Benchmark for AlB2 (P6/mmm)

Highest zone-center phonon (calculated without LO-TO splitting). Calculations give 1003 cm⁻¹ with DFT (r2SCAN), 938 cm⁻¹ with PET-OMAD-S (machine-learned potential), 972 cm⁻¹ with rVV10, 637.5 cm⁻¹ with MACE-MPA-0 (machine-learned potential), 1005 cm⁻¹ with DFT (LDA), 745.3 cm⁻¹ with CHGNet 0.3.0 (machine-learned potential), 1014 cm⁻¹ with hybrid DFT (HSE06), 960.5 cm⁻¹ with PET-OMat-S (machine-learned potential), 1001 cm⁻¹ with SOGGA, 975.9 cm⁻¹ with DFT-PBE, 1007 cm⁻¹ with HISS, 981.4 cm⁻¹ with vdW-DF3-opt1, 988.3 cm⁻¹ with DFT-PBEsol and 969.7 cm⁻¹ with vdW-DF3-opt2. Measurements give 980 cm⁻¹ (hexagonal AlB2-type, Raman scattering).

Density. Calculations give 3.182 g/cm³ with DFT (r2SCAN), 3.19 g/cm³ with r2SCAN+rVV10, 3.177 g/cm³ with DFT-PBEsol and 3.13 g/cm³ with DFT-PBE. In the lab it is 3.17 g/cm³ (theoretical density) and 3.19 g/cm³ (hexagonal, X-ray).

Heat capacity at 300 K. Calculations give 47.91 J/(K mol AlB2) with DFT (LDA), 48.9 J/(K mol AlB2) with PET-OMAD-S (machine-learned potential), 48.3 J/(K mol AlB2) with first-order quasi-harmonic phonons in HSE06 (with r2SCAN's k-mesh correction), 48.9 J/(K mol AlB2) with r2SCAN, quasi-harmonic to first order, at constant pressure, with the electrons' part, if any, 48.09 J/(K mol AlB2) with DFT (r2SCAN), 48.66 J/(K mol AlB2) with DFT-PBEsol and 49.2 J/(K mol AlB2) with PBEsol, quasi-harmonic to first order, at constant pressure. In the lab it is 43.64 J/(mol K) (heat capacity, AlB2 type) and 43.64 J/(mol K) (heat capacity, 298.15 K).

Lattice constant c. Calculations give 3.259 Å with DFT-PBEsol, 3.263 Å with DFT (r2SCAN) and 3.287 Å with DFT-PBE. Measurements give 3.254 Å (295 K, powder XRD).

Lattice constant a. Calculations give 3 Å with DFT-PBEsol, 2.994 Å with DFT (r2SCAN) and 3.009 Å with DFT-PBE. In the lab it is 3.009 Å (AlB2 type) and 3.006 Å (hexagonal).

Bulk modulus. Calculations give 192.5 GPa with WC, 195 GPa with r2SCAN+rVV10, 196.5 GPa with hybrid DFT (HSE06), 185.1 GPa with PET-OMAD-S (machine-learned potential), 194.2 GPa with DFT (LDA), 194 GPa with DFT (r2SCAN), 191 GPa with DFT-PBEsol, 184 GPa with DFT-PBE, 245.7 GPa with MACE-MPA-0 (machine-learned potential), 162.4 GPa with vdW-DF2 and 184.3 GPa with vdW-DF3-opt2. Experiment gives 170 GPa.